crystal  space group  case  lab value  method  remark  result
PNF2  Cmc21  -  -  r²SCAN+rVV10 and r²SCAN  -  frequency of the strongest Raman-active phonon 624 1/cm; strongest Raman peak area as % of total spectral area 40; Raman scattering efficiency of the most intense mode 53 ×10⁻⁹ per cm per sr; summed Raman efficiency ΣS_i (all peaks) 130 ×10⁻⁹ per cm per sr; Tr(ε∞)/3 2.29
MnAl7Nb7WO32  Pm  -  -  r²SCAN0  -  theoretical band gap Eg 3.5 eV
Mg2Pt9Cu  P4/mmm, no. 123  -  -  r2SCAN meta-GGA  -  ε2 at 0.5 eV excluding the intraband (Drude) term 73; ε2 at 0.75 eV excluding the intraband (Drude) term 56; ε2 at 1 eV excluding the intraband (Drude) term 58; ε2 at 1.25 eV excluding the intraband (Drude) term 37; ε2 at 1.5 eV excluding the intraband (Drude) term 29; ε2 at 2 eV excluding the intraband (Drude) term 20
MnRuRhGa  F-43m, no. 216  -  -  r2SCAN meta-GGA  -  enthalpy of formation -0.5 eV atom⁻¹
Dy(10-10) [P63/mmc] on an Ag2SO4(111) [Fddd] substrate  -  -  -  r²SCAN+rVV10  this method failed a lab check: work of separation  work of interfacial separation 3.27 J/m²
HgCd2F6  P42/mnm  -  -  r2SCAN meta-GGA  -  mean atomic volume 16 Å^3/atom
Ca3AuIn3Ge2  P-62m  -  -  r2SCAN meta-GGA  -  phonon cutoff energy 26 meV
ZnScZr2  P4mm, no. 99  at the lattice parameters of MgScZr2  -  MS0  -  near-Fermi-level density of states (DOS, window half-width ≈ 0.2 eV) 1.183 states/eV per atom; average vF 2.022 10⁵ m/s
CuAlGeS4  I-4, no. 82  V_Cu center  -  DD-RSH-CAM  -  trap level Et − Ev (0/-) 1.25 eV; trap depth Ec − Et (0/-) 2.42 eV
TiIrZnAl  F-43m, no. 216  p-type conduction  -  r²SCAN + SOC  The undoped crystal's own electrons and holes change the coefficient by 10 μV/K or more up to 10¹⁹ per cm³ at 600 K and up to 10²⁰ at 900 K, and the second set's often at heavier doping and lower temperature too. Those values hang on the gap, and on giving electrons and holes the same relaxation time. HSE06 gives these bands a gap of 0.71 eV  peak relaxation-time-normalized power factor at 300 K with S at least 100 μV K⁻¹ in absolute value 23 ×10¹⁰ W/(m K² s)
Cr3PdB3  Cmcm  -  -  r2SCAN meta-GGA  -  bulk modulus B0 169 GPa
fayalite (ferrous orthosilicate)  -  -  a = 10.46, b = 6.082, c = 4.815 Å (153 K, diffraction, on the paper's own axes)  r2SCAN meta-GGA  -  a 10.406 Å; length of lattice vector b 6.055 Å; cell length c 4.821 Å
BiInS3  P21/m, no. 11  -  -  r²SCAN+rVV10  -  pressure coefficient of the highest-frequency mode 6.4 cm-1/GPa; Grüneisen parameter γi of the highest-wavenumber mode 0.78; smallest Gruneisen parameter of phonon modes at 50 cm-1 and above 0.27; bulk modulus B 38 GPa
Ca2N2F  C2/c, no. 15  -  -  r²SCAN + SOC  The undoped crystal's own electrons and holes change the coefficient by 10 μV/K or more up to 10²¹ per cm³ at 300 K, up to 10²¹ at 600 K and up to 10²¹ at 900 K, and the second set's often at heavier doping and lower temperature too. Those values, of which some even have their sign reversed, hang on the overlap, and on giving electrons and holes the same relaxation time. r2SCAN can close a real gap. HSE06 gives these bands no gap  smallest principal value of intrinsic σ/τ at 300 K 1.9 ×10¹⁸ per Ω m s; smallest principal value of intrinsic σ/τ at 600 K 1.9 ×10¹⁸ per Ω m s; smallest principal value of intrinsic σ/τ at 900 K 2.1 ×10¹⁸ per Ω m s
Ta4AlC3  P63/mmc, no. 194  -  -  PBE+D3  -  enthalpy of formation -0.6 eV atom⁻¹
I-42m Cu2CdSnTe4(001) on Pm-3m SrTiO3(100)  -  -  -  r²SCAN+rVV10 with HSE06 band edges  -  valence-band edge of the film above that of the substrate 1.72 eV; conduction-band edge of the film above that of the substrate -1.11 eV
MgZn2S3  P3m1, no. 156  pressure: 1 GPa  -  r2SCAN meta-GGA  -  volume change -1.338 %
Nb8Ru(332)  I4/mmm, no. 139  -  -  r2SCAN meta-GGA  -  E_surf 2.6 J/m²
RbYPuCl6  P-31c, no. 163  -  -  r²SCAN+U  -  enthalpy of formation -2.4 eV atom⁻¹
Sr2CuO2Cl2 (strontium copper oxychloride)  I4/mmm, no. 139  -  -  r2SCAN meta-GGA  -  net magnetic moment μ 0.0 Bohr magnetons per atom
Ba3Ce2PaP6  C2/m, no. 12  -  -  r²SCAN+rVV10  -  Ba 5d PDOS at EF (states/eV/Ba atom) 0.034; Ce 5d PDOS at EF (states/eV/Ce atom) 0.019; Ce 4f PDOS at EF (states/eV/Ce atom) 5.20; Pa 6d PDOS at EF (states/eV/Pa atom) 0.013; Pa 5f PDOS at EF (states/eV/Pa atom) 0.050; P 3p PDOS at EF (states/eV/P atom) 0.010
TiP-type ZrAs  P63/mmc  (10-11) surface, ending in half a plane of As over As and Zr  -  r2SCAN meta-GGA  -  E_surf 1.4 J/m²
AgPdRhO4  Imma, no. 74  free carriers (electrons)  -  HSE06 + SOC  -  maximum PF/τ at 300 K 15 ×10¹⁰ W/(m K² s); maximum PF/τ at 600 K 34 ×10¹⁰ W/(m K² s); maximum PF/τ at 900 K 47 ×10¹⁰ W/(m K² s)
Mg2LaPt2  P4/mmm, no. 123  -  -  r²SCAN+D3(BJ)-ATM  -  near-Fermi-level density of states (DOS, window half-width ≈ 0.4 eV) 0.495 states/eV per atom
Cs3Y2Br9(10-11)  R-3c, no. 167  terminated by Br (out of CsBr2), with Br, CsBr (out of CsBr2) and Y beneath, from the bulk band edges  -  r²SCAN+rVV10  -  CBM depth below vacuum 2.9 eV
AgMg(110) on Si-ended V3Si(111) (A15 structure)  -  -  -  r²SCAN+rVV10  -  work of separation (WoS) 2.28 J/m²; adhesion work (no more than twice the surface energy of the metal) 2.18 J/m²; θc 0 degrees; interfacial spacing d 1.79 Å
MgSc2Ru  P4/mmm, no. 123  -  -  PBEsol+DMFT  -  largest screened d-shell local moment in the paramagnetic phase 0.021 μB; max. instantaneous d moment 1.438 μB; m*/m_band 1.025
CaTiO3 (calcium titanium oxide)  R-3, no. 148  -  CaTiO3 (orthorhombic perovskite, Pnma): density = 4.03 g/cm³  r2SCAN meta-GGA  -  energy above hull (E_hull) 49 meV/atom; cohesive energy per atom 6.46 eV atom⁻¹; ρ 3.73 g/cc
vacancy-ordered double perovskite Cs2SnCl6  Fm-3m  electrons  -  r²SCAN + SOC  -  thermopower S with 1e+18 carriers/cm³ at 300 K -419 μV K⁻¹; thermopower S with 1e+19 carriers/cm³ at 300 K -227 μV K⁻¹; thermopower S with 1e+20 carriers/cm³ at 300 K -77 μV K⁻¹; thermopower S with 1e+21 carriers/cm³ at 300 K -18 μV K⁻¹
Hf2NbTe2  I4/mmm, no. 139  -  -  PBEsol + SOC  -  electrical resistivity at 300 K 31 μΩ cm
melt-quenched amorphous Zr0.52Hf0.27Sr0.21O1.392N0.265  -  -  -  r2SCAN meta-GGA  a learned potential made the glass  ε(0) 19.868
Ga3O3(AsO4)  R3m, no. 160  -  -  r2SCAN meta-GGA  -  absolute value of eQV_zz/h at the arsenic nucleus 61.2 MHz; highest-frequency As NQR line 30.6 MHz